Simulation summary

LaSc (P4/mmm); r2SCAN; EFG Vzz (La) -3.45 ×10²¹ V/m²; ηQ(La) 0.00; La NQCC (absolute value) 17.2 MHz; highest pure quadrupole resonance frequency of lanthanum 3.68 MHz; EFG Vzz (Sc) 1.48 ×10²¹ V/m²; ηQ(Sc) 0.00
ordered Hg₀.₅Cd₀.₂₅Zn₀.₂₅S (I4̄2m), zinc-site lithium; r2SCAN with HSE06 band edges; trap level Et − Ev (+/-) 0.31 eV; trap depth Ec − Et (+/-) 1.06 eV
face-centered cubic Co; r2SCAN; largest atomic magnetic moment 1.95 Bohr magnetons; magnetisation μ0M 1.98 T; abs(P(EF)) 59 %; energy of the lowest non-ferromagnetic order relative to the ferromagnetic state 267 meV per magnetic atom [experiment: saturation magnetisation = 1.759 T (γ); Co (cubic close-packed (fcc), nanocrystalline, Fm-3m): ordered moment = 1.8 μB (film, 21.6 nm, for Co, 300 K, SQUID magnetometry)]
Na₅O₅U (C2/m); HSE06; maximum absolute site-projected moment within U spheres 0.88 Bohr magnetons
C₇H₇N₁₃O₇ (P1̄); r2SCAN+rVV10; conduction-band density-of-states effective mass 13 mₑ; CB effective density of states at room temperature 1.1e+21 cm^-3; energy difference between the first and second conduction bands 0.00 eV; effective mass of holes 3.6 mₑ; mdh* 7.2 mₑ; Nv at room temperature 4.8e+20 cm^-3
Ac₂NpS₆Tl₃ (C2/m); r2SCAN+rVV10 shifted to the HSE06 gap; refractive index in the long-wavelength limit 2.50; optical dielectric constant 6.25; refractive index at 589 nm 2.71; birefringence in the long-wavelength limit 0.062; photon energy hν at the 1 per micron onset of direct absorption 2.50 eV
C₁₄H₁₂CdO₈S (P2/c); HSE06; theoretical min. direct gap 4.40 eV; theoretical electronic band gap Eg with SOC included 4.40 eV
Mn3FeSn2(PO4)6 (P1); r2SCAN+U shifted to the HSE06 gap; refractive index at 589 nm in a direction 56° from the b axis 0.99; index of refraction at 589 nm along a principal axis tilted 3° from a 1.09; refractive index at 43° from [001] at a wavelength of 589 nm 1.80
MnRh5Zn6 (Immm); r2SCAN; C11 299 GPa; C12 142 GPa; C13 82.8 GPa; C22 226 GPa; C23 150 GPa; C33 297 GPa
C₆H₁₆CaN₁₄O₁₀ (P1̄); HSE06; theoretical min. direct gap 2.32 eV; theoretical electronic band gap Eg with SOC included 2.29 eV
Eu₅Pt₂ (C2/c); r2SCAN; DOS at the Fermi level 0.77 per eV per atom
GaO₂V (C2/m); r2SCAN+U; V NQCC (absolute value) 7.94 MHz; highest pure quadrupole resonance frequency of vanadium 1.54 MHz; EFG Vzz (O) 4.87 ×10²¹ V/m²; ηQ(O) 0.18; O NQCC (absolute value) 3.02 MHz; highest pure quadrupole resonance frequency of oxygen 0.900 MHz
CrRhRuSi (F4̄3m); r2SCAN; plasma frequency ωp 1.47 eV; √⟨v_F²⟩ 1.01 ×10⁵ m/s; product of electrical resistivity ρ and carrier mean free path λ 27.2 ×10⁻¹⁶ Ω m²
CoPt3Al4 (R3), at 6 GPa; PET-OMat-S (machine-learned potential); atomic volume 14 A^3/atom
LaMgO₆SrTa (Pc), oxygen vacancy, site 2a at 0.0 0.48 0.79; HSE06; trap level Et − Ev (2+/+) 3.56 eV; trap depth Ec − Et (2+/+) 2.24 eV; trap level Et − Ev (+/0) 4.30 eV; trap depth Ec − Et (+/0) 1.50 eV; trap level Et − Ev (0/-) 5.13 eV; trap depth Ec − Et (0/-) 0.67 eV
I41/amd Sn(100) on Fm-3m CoSi2(111); r2SCAN+rVV10; W_sep 1.67 J/m2; shortest nearest-neighbor distance across the interface 2.69 angstrom; junction contact potential -1.10 eV